Calculated properties

We ran r²SCAN+U on MnVF5 in C2/c, monoclinic and found that its distance to the convex hull is 6 meV atom⁻¹ and its volumetric mass density is 3.59 g/cm3.

When YTa3O9 in P21/m, monoclinic is calculated with MS2, the volumetric mass density is 8.52 g/cm3.

We ran r²SCAN+rVV10 on Ni2GaAlS5 in C2/m, monoclinic and found that its largest atom-resolved magnetic moment is 1.39 μB and its saturation magnetization is 0.04 T.

Measurements on unstrained CoFe (ordered CsCl type, Pm-3m) find an ordered moment of 3.05 μB (for Fe, approximate). We ran DFT-PBEsol on CoFe in Pnma (on the lattice of CoRh) and found that its average DOS within approximately ±0.2 eV of the Fermi level is 1.080 states/eV per atom, its near-EF spin polarization is -67.13 % and its highest spin moment of any atom is 2.716 μB.

We ran BEEF-vdW on TiCoSn in F-43m and found that its Ti spin magnetic moment ms is 0.31 μB and its Co spin magnetic moment ms is 0.36 μB.

We ran HSE06 + SOC on hole carriers in monoclinic aluminium niobate in C2/m, monoclinic and found that its thermopower at 900 K for a doping level of 1e+18 cm⁻³ is 855 μV K⁻¹, its thermopower at 900 K for a doping level of 1e+19 cm⁻³ is 657 μV K⁻¹, its thermopower at 900 K for a doping level of 1e+20 cm⁻³ is 459 μV K⁻¹ and its thermopower at 900 K for a doping level of 1e+21 cm⁻³ is 263 μV K⁻¹.

When MgZn3S3Te in Amm2 is calculated with DFT-HSE06, the calculated energy gap is 2.13 eV.

When C14H12Co3N2O12 in P-1, triclinic is calculated with r²SCAN+rVV10, the Pugh's ductility index (B/G) is 1.94, the longitudinal wave speed cL is 5.47 km s⁻¹, the transverse elastic wave velocity vt is 3.02 km s⁻¹, the Debye sound velocity vD is 3.37 km s⁻¹, the Debye temperature is 480 K and the κ_min is 1.5 W/mK.

We ran r²SCAN+rVV10 with HSE06 band edges on the F-43m ZnTe (100)/F-43m InAs (100) interface, coincidence cell 3 and found that its valence band discontinuity ΔEv (positive if higher in the film) is 0.14 eV.

We ran Stillinger-Weber (force field) on Cd3SSeTe in P3m1, trigonal and found that its K0 is 50 GPa.

We ran DFT-r2SCAN on Sc4IrCu3 in R-3m, rhombohedral and found that its average QTAIM charge of Sc is 1.54 e, its average QTAIM charge of Ir is -2.38 e and its average QTAIM charge of Cu is -1.26 e.

When KPbFe2Br8 in C2/m, monoclinic is calculated with r²SCAN+U+rVV10, the occupation n_3p per K atom is 6.0, the K 3p-band center vs. VBM (occupied states) is -12.99 eV, the occupation n_6s per Pb atom is 2.0, the Pb 6s-band center vs. VBM (occupied states) is -7.14 eV, the occupation n_6p per Pb atom is 1.4 and the occupation n_3d per Fe atom is 6.1.

We ran r²SCAN+U on MgTi3V5O16 in P1, triclinic and found that its saturation magnetization is 0.21 T.

We ran r²SCAN+rVV10 on Rb3Dy2ErS6 in C2/m, monoclinic and found that its E(VB) − E(VB−1) is 0.00 eV.

When a (110)-oriented Fe2GeSi surface in P4/mmm, tetragonal (d_slab = 3.9 Å) is calculated with DFT-HSE06, the calculated energy gap is 0.00 eV.

Experimentally, RbYS2 (R-3m) has a band gap of 4.04 eV (doped, band edge in photoluminescence excitation). When RbYS2 in R-3m, rhombohedral is calculated with GW (G0W0@r²SCAN), the calculated energy gap is 4.06 eV.